First-principles data

r²SCAN gives LiGaSi2N4 [Pc] a crystal density of 3.95 g/cm3, a formation energy ΔE_cp relative to the most competing phases of 2 meV/atom and a crystal binding energy relative to isolated atoms of 5.27 eV per atom. r²SCAN gives PbZnTe2 [P3m1] an atomic volume of 33 A^3/atom. GFN1-xTB (tight binding) gives wurtzite silicon carbide ((10-10) plane strained biaxially by +0.5%) a strain energy of 0.801 meV/atom and a ⟨σ_∥⟩ (tension positive) of 2.265 GPa. r2SCAN, of the electrons alone predicts that LiAl(CN2)2 [P2/m] has a linear birefringence of 0.570 and an optical index n of 1.889. PET-MAD-S 1.6 (machine-learned potential) gives GaBPSb [P3m1] a C44 of 44.26 GPa, a Poisson's ratio from the Hill-averaged bulk and shear moduli of 0.222, a hardness (Vickers, empirical estimate) of 9.118 GPa, a longitudinal wave velocity of the polycrystalline aggregate of 5.781 km s⁻¹, a transverse elastic wave velocity in the polycrystal of 3.457 km s⁻¹ and a Debye temperature derived from elastic moduli of 425.6 K. When MgSiP2 (I-42d) is measured, the density is 2.296 g/cm³ (chalcopyrite, X-ray). GGA-PBE predicts that chalcopyrite magnesium silicon phosphide [I-42d] has a crystal density of 2.24 g/cm3, a formation energy ΔE_cp relative to the most competing phases of -57 meV/atom and a crystal binding energy relative to isolated atoms of 3.70 eV per atom. r²SCAN gives Li2SnF6 (lithium hexafluorostannate) [P-31m] an atomic volume of 11 A^3/atom. GGA-PBE gives BaPbSe2 [P4/mmm] a calculated band-gap energy of 1.1 eV. HSE predicts that MgNiSb2F16 [P-1] has a calculated E_g (direct) of 3.15 eV. r²SCAN predicts that RbLi3BeO3 [Cmcm] has a total magnetic moment per atom of 0.0 μ_B/atom. In the lab, NaNbO3 (Pbcm) shows a formation enthalpy of -1315.9 kJ/mol (298 K). GGA-PBE predicts that ilmenite sodium niobate has a formation energy from the elements of -2.5 eV per atom. GGA-PBEsol gives CdSnSe2 [P-4m2] (fixed CdZnSe2 cell) an average band velocity magnitude at E_F of 3.752 10⁵ m/s. r²SCAN gives LuTcB4 [P6/mmm] a largest atomic magnetic moment of 0.97 Bohr magnetons, a J_s of 0.24 T, an absolute value of the spin polarization at E_F of 35 % and an E(lowest non-FM order) − E(FM) of 30 meV per magnetic atom. r2SCAN+rVV10 predicts that NiI4 [C2/m] has a largest atomic magnetic moment of 1.39 Bohr magnetons, a J_s of 0.14 T and an E(lowest non-FM order) − E(FM) of 5 meV per magnetic atom. DFT-LDA predicts that MgZnSn [F-43m] has a formation energy from the elements of -0.1 eV per atom. GGA-PBEsol predicts that CaThSc2Si2 [P4/nmm] has a total magnetic moment per atom of 0.0 μ_B/atom. the Bethe-Salpeter equation (on r2SCAN's bands, from HSE06's gap) gives Ca2H3Br [P-3m1] (gap: HSE06) a first bright exciton energy (based on the HSE06 gap) of 2.60 eV. r²SCAN predicts that NaCuZrS3 [Cmcm] has a total magnetic moment per atom of 0.0 μ_B/atom. HSE gives TlCrSe2 [R3m] an electronic band gap at the HSE06 level of 0.00 eV. r²SCAN gives GeSi [Pmma] a formation energy from the elements of 0.0 eV per atom. Measurements on unstrained HAlO2 (Pmn21) find a volume of 7.05 Å³/atom (diffraction). MACE-MPA-0 (machine-learned potential) predicts that HAlO2 [Pmn21] ((001) plane strained biaxially by +3%) has an atomic volume of 8 A^3/atom. G₀W₀@HSE06 predicts that KCaBi [P4/nmm] (start: HSE06) has a minimum direct energy gap E_g from HSE06-based G₀W₀ of 2.11 eV and a minimum direct gap minus fundamental gap (G0W0 on HSE06) of 0.13 eV. r²SCAN predicts that half-Heusler ZrRhBi has an atomic volume of 22 A^3/atom. GGA-PBEsol predicts that fluorite-type AuIn2 has a density of states within about 0.2 eV of the Fermi energy of 0.342 states/eV per atom, an average band velocity magnitude at E_F of 11.61 10⁵ m/s, a Voigt–Reuss–Hill shear modulus of 21.39 GPa, a Hill Young's modulus E_H of 58.13 GPa, a C11 of 92.68 GPa and a C12 of 56.41 GPa.